DFT results

Within r2SCAN+rVV10, yellow indium(I) chloride is found to have a calculated minimum direct band gap of 2.25 eV. Within phonons alone in r2SCAN, at 300 K, Zr<sub>4</sub>C<sub>3</sub>O in Pm-3m, No. 221 (spin-orbit: if heavy) is found to have a phonon contribution to the electrical resistivity at room temperature of 20.36 μΩ-cm and an electron mean free path λ at room temperature (r2SCAN, with any SOC correction) of 7.6 nm. Ca3Te2S in P-3m1 was studied in r2SCAN+rVV10, where its mean phonon frequency ⟨ω⟩ for Ca atoms equals 169 cm-1, its mean phonon frequency ⟨ω⟩ for Te atoms equals 98 cm-1 and its mean phonon frequency ⟨ω⟩ for S atoms equals 186 cm-1. LaFeMoC2 in I-4m2 was studied in MACE-MPA-0 (machine-learned potential), where its cell volume per atom equals 14.2 Å3/atom. BiPt<sub>7</sub>Sb<sub>2</sub> in I4/mmm, No. 139 was studied in DFT-r2SCAN, where its absolute value of the nuclear quadrupole coupling constant of antimony equals 61.4 MHz and its Sb NQR frequency ν<sub>NQR</sub> (highest line) equals 18.4 MHz. rhombohedral Bi2Te3 in R-3m (at 4.5 GPa) was studied in HSE06+D3(BJ), where its calculated energy band gap equals 0.58 eV. Experiment gives Bi2Te3 (rhombohedral tetradymite, R-3m) at ambient pressure a band gap of 0.15 eV (spectroscopy). GaRh<sub>9</sub>W<sub>2</sub> in P4/mmm, No. 123 was studied in DFT-r2SCAN, where its W 5d partial density of states at the Fermi level per eV per W atom equals 0.34, its Rh 4d partial density of states at the Fermi level per eV per Rh atom equals 0.55, its Ga 4s partial density of states at the Fermi level per eV per Ga atom equals 0.064 and its Ga 4p partial density of states at the Fermi level per eV per Ga atom equals 0.13. Within DFT-r2SCAN, NiPt<sub>3</sub>Co<sub>3</sub> in R3m, No. 160 is found to have a DOS within ~0.4 eV of E<sub>F</sub> of 0.969 states/eV per atom, a spin polarisation near the Fermi level of -63.72 % and a maximum spin magnetic moment on a single atom of 2.130 μ_B. Within DFT-r2SCAN, Re3Os on amorphous ZrO2 (remark: a learned potential made the glass; this method failed a lab check: effective work function on HfO₂) is found to have an EWF of 4.352 eV. Within RPBE, the (110) face of Sr<sub>20</sub>Ge<sub>11</sub> in Amm2, No. 38 is found to have a DFT (RPBE) adsorption energy for C* of 2.94 eV. amorphous C57H43 at 1.825 g/cm³ was studied in r2SCAN+rVV10 (remark: a learned potential made the glass), where its P equals 7.4 GPa. MgAl2Te4 in I-42m was studied in r2SCAN with spin–orbit coupling, where its valence-band spin splitting Δ<sub>v</sub> equals 0.00 meV, its valence-band spin-splitting constant equals 0.07 eV Å, its conduction-electron spin splitting equals 0.00 meV and its conduction-band spin-splitting coefficient α equals 0.25 eV Å.